DFT results

r2SCAN + SOC gives p-type carriers in scheelite-type scandium vanadate a Seebeck coefficient at 300 K (doping 1e+18 per cm³) of 734 μV/K, a Seebeck coefficient at 300 K (doping 1e+19 per cm³) of 536 μV/K, a Seebeck coefficient at 300 K (doping 1e+20 per cm³) of 339 μV/K and a Seebeck coefficient at 300 K (doping 1e+21 per cm³) of 153 μV/K.
r²SCAN gives Ac4 N2 O3 (No. 12) a static dielectric constant of 28.2.
r²SCAN predicts that the (10-10) surface of CaAs (P-62m) (4.5 Å film) has a surface electron affinity of 2.46 eV.
r2SCAN+U+rVV10 gives Mn3 O7 Zn1 (No. 148) a volume of 10.5 Å³ per atom.
r2SCAN+rVV10 gives Ag2 K2 S4 Zr1 (No. 21) a formation energy of -1.16 eV per atom.
r²SCAN predicts that Fe1 Zn3 (No. 221) has a states at the Fermi level of 0.35 per eV per atom.
r2SCAN+rVV10 gives TmScIn2Te4 (P2/m) a volume of 31.2 Å³ per atom.
PBEsol predicts that Al2TaNbO8 (Pnc2) (at 12 GPa) (remark: doubtful) has a hole mass (harmonic mean over directions) of 1.406 m_e.
r²SCAN gives Al2 Ba1 Pt3 (No. 191) a states at Fermi level with spin-orbit coupling of 0.34 per eV per atom.
r²SCAN predicts that C1 Mo1 Nb1 (No. 43) has a spread of the superconducting gap over the Fermi surface in r2SCAN, with any correction for spin-orbit coupling of 42 %, a London penetration depth without defects in r2SCAN, with any correction for spin-orbit coupling of 58 nm, a coherence length without defects in r2SCAN, with any correction for spin-orbit coupling of 302 nm, a product of λ and the phonons' mean square energy in r2SCAN, with any correction for spin-orbit coupling of 551 meV² and a logarithmic mean energy of the phonons that couple in r2SCAN, with any correction for spin-orbit coupling of 24.3 meV.
BEEF-vdW gives As1 Cs1 H1 K1 (No. 156) a lowest optical phonon at the zone centre (negative if imaginary) of 43.46 cm⁻¹.
r2SCAN+rVV10 shifted to the HSE06 gap predicts that Br6 Np2 Tl1 (No. 12) has a refractive index at long wavelengths of 2.11, an electronic permittivity of 4.47, a refractive index at 589 nm of 2.06, a birefringence at long wavelengths of 0.190, a birefringence at 589 nm of 0.198 and an onset of direct absorption at 1 per μm of 1.12 eV.
r2SCAN+rVV10 with HSE06 band edges gives a substitutional Ni impurity at the Mg site in Cd1 Mg1 Te2 (No. 156) (defect formation energy minimized over growth conditions) a formation energy with Fermi level at valence band top (charge +2) of 1.53 eV, a formation energy with Fermi level at valence band top (charge +1) of 0.84 eV, a formation energy with Fermi level at valence band top (charge 0) of 0.96 eV, a formation energy with Fermi level at valence band top (charge -1) of 2.44 eV and a formation energy with Fermi level at valence band top (charge -2) of 5.17 eV.
r²SCAN gives Rh1 Ta8 (No. 139) a mean Bader charge (Ta) of 0.18 e and a mean Bader charge (Rh) of -1.40 e.
PET-OMat-S (machine-learned potential) gives niccolite (nickel arsenide) ((10-10) biaxial strain, ε = +1.5%) a volume of 14.6 Å³ per atom. Experimentally, unstrained NiAs (P63/mmc) has a volume of 14.07 Å³/atom (diffraction).
r2SCAN+U+rVV10 gives Na2Mn3Br6Cl2 (R-3m) a field gradient Vzz (Cl) of -3.00 ×10²¹ V/m², a field gradient's asymmetry (Cl) of 0.00, a quadrupole coupling size (Cl) of 5.93 MHz and a highest NQR line (Cl) of 2.96 MHz.
r2SCAN with HSE06 band edges predicts that a substitutional B impurity at the Ge site in Ba2 Ge1 (No. 62) (defect formation energy minimized over growth conditions) (remark: further charges may be stable) has a formation energy with Fermi level at valence band top (charge +3) of 1.91 eV and a formation energy with Fermi level at valence band top (charge +2) of 1.81 eV.
HSE06 predicts that Ag1 Bi3 Te5 (No. 12) has a calculated least direct gap of 0.66 eV and a calculated band gap with spin-orbit coupling of 0.00 eV.
r²SCAN gives an Ag1 Hf1 O5 P1(110) slab (No. 15) (terminated by Ag (out of AgP) over O, P (out of AgP) and O) an outer atoms move out from slab middle (Ag) of -0.33 Å.
r2SCAN shifted to the HSE06 gap + SOC gives Bi1 Ge1 K1 S3 (No. 11) a calculated onset above band gap of 0.20 eV, an onset of direct absorption at 10 per μm of 2.08 eV, a direct absorption at 589 nm of 11 per μm and an efficiency of an ideal solar cell 0.5 μm thick by direct absorption of 26.4 %.
r²SCAN predicts that ThMn12-type YFe12 (I4/mmm) has a density of 7.35 g/cm³, an energy above competing phases of 33 meV/atom, a cohesive energy of 4.60 eV/atom and a states at Fermi level of 0.63 per eV per atom.
r²SCAN gives Ge1 S1 Sc4 Te2 (No. 10) a states at Fermi level with spin-orbit coupling of 0.41 per eV per atom.
r²SCAN predicts that Ca1 Ge1 Rh1 (No. 129) has a unscreened plasma energy of free electrons of 3.69 eV, a least unscreened plasma energy over polarisations of 3.55 eV, a lowest plasmon of 14.21 eV, a sunlight absorbed by an opaque piece of 50 %, a daylight through a 10 nm film of 28 % and a width of hyperbolic range of 0.00 eV.
r²SCAN predicts that Cu1 Hf4 Zr1 (No. 123) has a formation energy of -0.03 eV per atom.
r²SCAN predicts that Mn1 V2 W1 (No. 123) has a states at the Fermi level of 0.42 per eV per atom.
r²SCAN gives Au1 N1 Ti2 (No. 63) a colour CIELAB (L*) of 78, a colour CIELAB (a*) of -2, a colour CIELAB (b*) of 2 and a colour CIELAB (C*) of 3.
r²SCAN predicts that TaN (Fmmm) (no spin) has a volume of 10.7 Å³ per atom. Experimentally, TaN (P6/mmm) has a volume of 11.31 Å³/atom (diffraction).
r²SCAN predicts that La1 O6 Sb1 Zr1 (No. 149) has a rms displacement at 298 K (O, c) of 0.092 Å and a rms displacement at 298 K (O, perpendicular to c) of 0.088 Å.
r²SCAN predicts that an As4 In5 P1(010) slab (No. 44) (film thickness 10.7 Å) has a surface energy of 0.59 J/m².
r²SCAN predicts that the (001) surface of LaNiCuSi2 (P4/nmm) (ending in Ni over 2 Si) has a work function of 4.62 eV.
revM06 predicts that Cu1 In1 S4 Si1 (No. 82) has a calculated band gap of 4.47 eV.
r²SCAN gives Sn5W8O22 (P63/m) a nearest neighbours (W–O) of 1.81 Å and a nearest neighbours (Sn–O) of 2.11 Å.